crystal; space group; observed; method; remark; result
Fe2O5Sr3; No. 71; ordered moment = 2.76 μB (for Fe, 1.4 K, neutron powder diffraction); r2SCAN; -; "largest atomic moment 3.30 μB; magnetisation 0.00 T; lead of parallel spins over the best other order -121 meV per magnetic atom"
BCoO5Ru; No. 147; -; r2SCAN+U; the magnetic order is undecided; "largest atomic moment 2.70 μB; magnetisation 0.00 T; size of the spin polarisation at Fermi level 0.00 %"